Calculated properties

Within r2SCAN, the thallium lithium antimonide TlLi2Sb (space group Fm-3m) is found to have a theoretical E_g (direct) of 0.543 eV. Within HSE06@PBE, Al4Sb3P (space group P-43m) (-3% biaxial strain in the (001) plane) is found to have a theoretical E_g (direct) of 1.261 eV. (SF2)(CSOF4) (space group P1) was studied in r²SCAN+D4, where its mass per unit volume equals 2.13 g cm⁻³. Within PBEsol, rutile SnO2 (+1.5% (001) biaxial strain) is found to have a minimum optical phonon frequency ω_min at the Γ point (imaginary modes negative) of 116.8 cm^-1, a Tr(κ_L)/3 at 300 K of 36.25 W/m·K, a lattice thermal conductivity perpendicular to the c axis at 300 K of 28.79 W/m·K, a c-axis κ_lat at 300 K of 51.16 W/m·K and a mean κ_lat of the monoisotopic crystal at T = 300 K of 38.23 W/m·K. Experimentally, unstrained SnO2 (P42/mnm) has a thermal conductivity of 30.3 W/(m K) (ceramic, 311 K, 98% SnO2, bulk density 6.62 g/cm3) and a thermal conductivity of 98 W/(m K) (along c, 300 K). Experimentally, unstrained SnO2 (rutile, P42/mnm) has a thermal conductivity of 55 W/(m K) (in the basal plane). the silver indium aluminum selenide AgInAl4Se8 (space group C2) was studied in HSEsol, where its V/N equals 24.9 Å³ per atom. the sodium tin sulfide Na4SnS4 (space group P-42_1c) was studied in PBE, where its shear elastic modulus equals 10.9 GPa and its modulus of elasticity equals 28 GPa. Within r²SCAN+rVV10, the (100) surface of BaPtP (space group P213) is found to have a specific surface energy of 0.96 J/m^2. Within PBE, Heusler Co2TiSi is found to have a maximum local magnetic moment of 1.02 μB, a μ_0M of 0.49 T, an abs(P(E_F)) of 99 % and a ferromagnetic stabilization energy relative to the lowest competing magnetic order of 64 meV per magnetic atom. Experiment gives it a net moment of 0.49 μB/atom (at 5 K, by SQUID magnetometry, on a polycrystal).